Computed values

Formula & Symmetry & Case & Theory & Remark & Computed band gap [eV] & measured \\
\hline
CH$_{4}$N$_{2}$Te & Pnma & - & HSE06+D3 & - & 3.66 & - \\
CsAuC$_{2}$ (cesium gold carbide) & P4/mmm & - & hybrid DFT (HSE06) & - & 2.91 & - \\
Ca2BiBr & R-3m & +1% uniaxial strain along [0001] & MN15 & - & 1.77 & - \\
BaWF$_{7}$ (barium tungsten fluoride) & P2$_{1}$/c & - & hybrid DFT (HSE06) & - & 2.20 & - \\
Li$_{2}$ZnPbO$_{4}$ (lithium zinc lead oxide) & I$\bar{4}$2m & - & r²SCANh & - & 2.10 & - \\
YRh$_{2}$As$_{2}$ (yttrium rhodium arsenide) & P4/nmm & (100) face, 6.2 Å film & DFT (PBEsol) & - & 0.00 & - \\
Ba$_{4}$GeAs$_{2}$P$_{2}$ & P$\bar{4}$3n & random alloy & hybrid DFT (HSE06) & - & 1.53 & - \\
V$_{2}$IrC (vanadium iridium carbide) & P6$_{3}$/mmc & - & DFT (r2SCAN) & - & 0.00 & - \\
intermetallic InGa$_{2}$ & I4/mmm & +2% uniaxial strain along [100] & HSEsol & - & 0.00 & - \\
Y4AuAl3 & P4/mmm & (110) surface, 7.6 Å film & r²SCAN+SOC & - & 0.00 & - \\
Sc3SnC & Pm-3m & - & WC & - & 0.00 & - \\
Rb3MgF6 & I4/m & - & DFT (r2SCAN) & - & 0.00 & - \\
alpha-Dy$_{2}$S$_{3}$ & - & - & vdW-DF2 & 4f levels left out & 1.01 & band gap = 1.77 eV (orthorhombic) \\
Br$_{4}$Cs$_{2}$Se & I4/mmm & - & hybrid DFT (HSE06) & - & 2.89 & - \\
NaCuO (sodium copper oxide) & I4/mmm & - & hybrid DFT (HSE06) & - & 2.68 & - \\
4H-SnS2 & P63mc & - & DFT (LDA) & - & 1.08 & band gap = 2.22 eV (4-layer polytype, optical absorption) \\